When Hf3NbAl2C2 (P3m1) is calculated with DFT (PBEsol), the shear modulus is 113 GPa and the Young's modulus is 272 GPa.
We ran r2SCAN meta-GGA on Cu6ZnGe (P-6m2) and found that its shear modulus is 48 GPa and its Young's modulus is 129 GPa.
When RaHfSe3 (C2/m) is calculated with r2SCAN meta-GGA, the shear modulus is 12 GPa and the Young's modulus is 33 GPa.
We ran r2SCAN meta-GGA on CoRuIr6 (P4/mmm) and found that its shear modulus is 220 GPa, its Young's modulus is 543 GPa, its Poisson ratio is 0.24, its density is 19.8 g/cm³, its hydrostatic bulk modulus is 343 GPa and its universal anisotropy index is 0.25.
When laurionite-type Pb(OH)I is calculated with r2SCAN meta-GGA, the shear modulus is 11.2 GPa, the Young's modulus is 29.2 GPa, the Poisson ratio is 0.30, the density is 6.59 g/cm³, the hydrostatic bulk modulus is 24.5 GPa and the universal anisotropy index is 0.19. When it is measured, the density is 6.827 g/cm³ (iodolaurionite, single crystal, 288 K, specific gravity).
When CuGaSiSe4 (I-4) is calculated with r2SCAN meta-GGA, the shear modulus is 27 GPa and the Young's modulus is 68 GPa.
We ran r2SCAN meta-GGA on Nb8Mn (I4/mmm) and found that its shear modulus is 36.9 GPa, its Young's modulus is 102 GPa, its Poisson ratio is 0.39, its density is 8.40 g/cm³, its hydrostatic bulk modulus is 150 GPa and its universal anisotropy index is 0.80.
We ran r2SCAN meta-GGA on Bi5Cu2O12 (C2/m) and found that its shear modulus is 47 GPa and its Young's modulus is 126 GPa.
When Cs6K3AlSb4 (P63/mmc) is calculated with r²SCAN+rVV10, the shear modulus is 9.0 GPa, the Young's modulus is 22.7 GPa, the Poisson ratio is 0.26, the density is 3.99 g/cm³, the hydrostatic bulk modulus is 15.9 GPa and the universal anisotropy index is 0.06.
We ran r2SCAN meta-GGA on Co2Ni3Cu (P4/mmm) and found that its shear modulus is 87.0 GPa, its Young's modulus is 230 GPa, its Poisson ratio is 0.32, its density is 9.24 g/cm³, its hydrostatic bulk modulus is 211 GPa and its universal anisotropy index is 2.8.
We ran r²SCAN+rVV10 on CsDyBeTe3 (Cmcm) and found that its shear modulus is 14 GPa and its Young's modulus is 35 GPa.
When Nb2AuIn (I4/mmm) is calculated with r2SCAN meta-GGA, the shear modulus is 49.0 GPa, the Young's modulus is 134 GPa, the Poisson ratio is 0.37, the density is 11.3 g/cm³, the hydrostatic bulk modulus is 165 GPa and the universal anisotropy index is 6.8.
We ran r2SCAN meta-GGA on FeCoSi2 (P21) and found that its shear modulus is 145 GPa, its Young's modulus is 361 GPa, its Poisson ratio is 0.24, its density is 6.63 g/cm³, its hydrostatic bulk modulus is 234 GPa and its universal anisotropy index is 0.02.
We ran r²SCAN+rVV10 on Ba6NiPd2 (C2/m) and found that its shear modulus is 6.2 GPa, its Young's modulus is 16.1 GPa, its Poisson ratio is 0.30, its density is 4.63 g/cm³, its hydrostatic bulk modulus is 12.6 GPa and its universal anisotropy index is 1.2.
We ran r²SCAN+rVV10 on C6H12O14P2Zn (P-1) and found that its shear modulus is 16.9 GPa, its Young's modulus is 42.4 GPa, its Poisson ratio is 0.25, its density is 2.30 g/cm³, its hydrostatic bulk modulus is 24.7 GPa and its universal anisotropy index is 2.0.
When MnPdPt4As (P4/mmm) is calculated with r2SCAN meta-GGA, the shear modulus is 71.2 GPa, the Young's modulus is 191 GPa, the Poisson ratio is 0.34, the density is 15.3 g/cm³, the hydrostatic bulk modulus is 200 GPa and the universal anisotropy index is 0.40.
When V3W (Fm-3m) is calculated with r2SCAN meta-GGA, the shear modulus is 57.3 GPa, the Young's modulus is 156 GPa, the Poisson ratio is 0.36, the density is 9.98 g/cm³, the hydrostatic bulk modulus is 189 GPa and the universal anisotropy index is 0.49.
When Ba2CuAuO4 (P4/mmm) is calculated with r2SCAN meta-GGA, the shear modulus is 32.7 GPa, the Young's modulus is 85.8 GPa, the Poisson ratio is 0.31, the density is 7.38 g/cm³, the hydrostatic bulk modulus is 74.1 GPa and the universal anisotropy index is 1.0.
When TlAgZn2S4 (I-42m) is calculated with r2SCAN meta-GGA, the shear modulus is 22 GPa and the Young's modulus is 58 GPa.
When Ni5Si (C2/m) is calculated with r2SCAN meta-GGA, the shear modulus is 91.0 GPa, the Young's modulus is 241 GPa, the Poisson ratio is 0.32, the density is 8.52 g/cm³, the hydrostatic bulk modulus is 229 GPa and the universal anisotropy index is 1.3.
We ran r²SCAN+rVV10 on CoTaTe2 (P21/c) and found that its shear modulus is 19.3 GPa, its Young's modulus is 49.9 GPa, its Poisson ratio is 0.29, its density is 9.00 g/cm³, its hydrostatic bulk modulus is 33.3 GPa and its universal anisotropy index is 22.
We ran r2SCAN meta-GGA on SrZnSbF (P4/nmm) and found that its shear modulus is 18.6 GPa, its Young's modulus is 49.8 GPa, its Poisson ratio is 0.34, its density is 5.58 g/cm³, its hydrostatic bulk modulus is 50.2 GPa and its universal anisotropy index is 1.8.
We ran r2SCAN meta-GGA on ordered LaIn0.8Ga0.2 (P4/mmm) and found that its shear modulus is 22.4 GPa, its Young's modulus is 58.8 GPa, its Poisson ratio is 0.31, its density is 6.75 g/cm³, its hydrostatic bulk modulus is 52.3 GPa and its universal anisotropy index is 3.3.
We ran r2SCAN meta-GGA on Mn3GaSiTe6 (P31c) and found that its shear modulus is 18 GPa and its Young's modulus is 47 GPa.
When FeGe2F6 (C2/c) is calculated with r²SCAN+U+rVV10, the shear modulus is 13.4 GPa, the Young's modulus is 33.7 GPa, the Poisson ratio is 0.26, the density is 4.07 g/cm³, the hydrostatic bulk modulus is 16.0 GPa and the universal anisotropy index is 4.6.
We ran r2SCAN meta-GGA on MgVPd2 (P4/mmm) and found that its shear modulus is 62.2 GPa, its Young's modulus is 160 GPa, its Poisson ratio is 0.29, its density is 7.89 g/cm³, its hydrostatic bulk modulus is 127 GPa and its universal anisotropy index is 0.96.
When Ba2YFe3O8 (P4/mmm) is calculated with r²SCAN+U, the shear modulus is 74.9 GPa, the Young's modulus is 192 GPa, the Poisson ratio is 0.28, the density is 6.00 g/cm³, the hydrostatic bulk modulus is 139 GPa and the universal anisotropy index is 0.71.
We ran r²SCAN+rVV10 on CO2 (P42/mnm) and found that its shear modulus is 5.6 GPa, its Young's modulus is 14.2 GPa, its Poisson ratio is 0.28, its density is 1.81 g/cm³, its hydrostatic bulk modulus is 10.6 GPa and its universal anisotropy index is 3.5. Measurements on CO2 (I, Pa-3) find a bulk modulus of 6.1 GPa. Measurements on CO2 (Pa-3) find a Poisson's ratio of 0.26 (80 K). Measurements on CO2 (solid, Pa-3) find a Young's modulus of 13.12 GPa (80 K) and a density of 1595.2 kg/m³, or 1.5952 g/cm³ (173.15 K, solid at equilibrium with its vapour).
We ran r2SCAN meta-GGA on ordered K0.5Na0.5BeF3 (C2/c) and found that its shear modulus is 24.5 GPa, its Young's modulus is 62.1 GPa, its Poisson ratio is 0.27, its density is 2.64 g/cm³, its hydrostatic bulk modulus is 44.6 GPa and its universal anisotropy index is 0.67.
When CaRhGe (P4/nmm) is calculated with r2SCAN meta-GGA, the shear modulus is 46.9 GPa, the Young's modulus is 116 GPa, the Poisson ratio is 0.24, the density is 5.91 g/cm³, the hydrostatic bulk modulus is 71.3 GPa and the universal anisotropy index is 0.73.
When ordered Mg0.5Cd0.5S (C2/m) is calculated with r2SCAN meta-GGA, the shear modulus is 45.4 GPa, the Young's modulus is 115 GPa, the Poisson ratio is 0.26, the density is 4.38 g/cm³, the hydrostatic bulk modulus is 80.6 GPa and the universal anisotropy index is 0.00.
We ran r2SCAN meta-GGA on Pr2AuP3 (Pnma) and found that its shear modulus is 41.1 GPa, its Young's modulus is 105 GPa, its Poisson ratio is 0.28, its density is 7.05 g/cm³, its hydrostatic bulk modulus is 77.5 GPa and its universal anisotropy index is 0.39.